At the r2SCAN level, MoTiZr (P4/nmm, tetragonal) shows an atomic volume of 18.5 Å3/atom.
According to r2SCAN, LaSc2O4 (Cmcm) has an atomic volume of 12.8 Å3/atom.
According to r²SCAN+rVV10, C10H20N2O3 (P1) has an atomic volume of 8.2 Å3/atom.
According to PET-OMAD-S+D3(BJ) (machine-learned potential), C$_{4}$H$_{5}$BrClN$_{3}$ (P$\bar{1}$, triclinic) (biaxial ε$_{∥}$ = +4.5%, (001) plane) has an atomic volume of 11.9 Å3/atom. Experimentally, unstrained C4H5BrClN3 (P-1) has a volume of 11.97 Å³/atom (158 K, diffraction).
According to r2SCAN, RuMnAs$_{2}$P$_{2}$ (P2/m, monoclinic) (1/1 superlattice) (remark: doubtful) has an atomic volume of 15.2 Å3/atom.
At the r²SCAN+rVV10 level, C$_{10}$H$_{13}$NO$_{5}$Rh (P$\bar{1}$, triclinic) shows an atomic volume of 8.8 Å3/atom.
At the PET-OMat-S (machine-learned potential) level, In$_{2}$K$_{2}$S$_{3}$Te (C2, monoclinic) shows an atomic volume of 33.4 Å3/atom.
According to revPBE, cristobalite-type boron phosphate (I$\bar{4}$, tetragonal) has an atomic volume of 11.3 Å3/atom. As measured, it has a volume of 10.38 Å³/atom (diffraction).
At the r²SCAN+SOC level, Ta$_{3}$NbTi$_{2}$N$_{6}$ (R3, rhombohedral) shows an atomic volume of 10.5 Å3/atom.
According to HSE06, Cs2TlBr3 (Immm) has an atomic volume of 45.7 Å3/atom.
According to vdW-DF2, In4GaAs5 (Imm2) (-3% uniaxial strain along [100]) has an atomic volume of 30.6 Å3/atom.
According to r2SCAN, Ba2Au3InGa4 (P-4m2) has an atomic volume of 23.4 Å3/atom.
At the PBEsol level, AuRhLa$_{2}$C (P4/mmm, tetragonal) shows an atomic volume of 21.4 Å3/atom.
At the PBEsol level, ordered CoAl$_{0.75}$Ga$_{0.25}$ (P4/mmm, tetragonal) (under an applied pressure of 10 GPa) shows an atomic volume of 10.8 Å3/atom.
At the r2SCAN level, TiFeRuSi (F-43m) shows an atomic volume of 12.3 Å3/atom.
At the r²SCAN+rVV10 level, C$_{14}$H$_{12}$Br$_{2}$N$_{2}$Pb (C2/c, monoclinic) shows an atomic volume of 11.9 Å3/atom.
At the r2SCAN level, UZrMo4 (R3m) shows an atomic volume of 18.8 Å3/atom.
At the BEEF-vdW level, CdSiBr6 (R-3) shows an atomic volume of 29.2 Å3/atom.
At the rVV10 level, nitrogen (N) (C222$_{1}$, orthorhombic) (under an applied pressure of 2 GPa) (remark: doubtful: two programs disagree under rVV10) shows an atomic volume of 15.9 Å3/atom.
At the r2SCAN level, Zn$_{3}$Ti$_{2}$Zr$_{3}$ (Immm, orthorhombic) shows an atomic volume of 18.2 Å3/atom.
At the BEEF-vdW level, Ir$_{5}$Sr (P6/mmm, hexagonal) shows an atomic volume of 18.4 Å3/atom.
At the r²SCAN+rVV10 level, InLiCl$_{2}$ (Ima2, orthorhombic) shows an atomic volume of 25.0 Å3/atom.
At the HSE06 level, In$_{4}$Pd$_{8}$Ti$_{6}$ZrHfSb$_{4}$ (C2, monoclinic) shows an atomic volume of 19.9 Å3/atom.
According to r2SCAN, AlNiCoNb (F$\bar{4}$3m, cubic) (under an applied pressure of 3 GPa) has an atomic volume of 13.0 Å3/atom.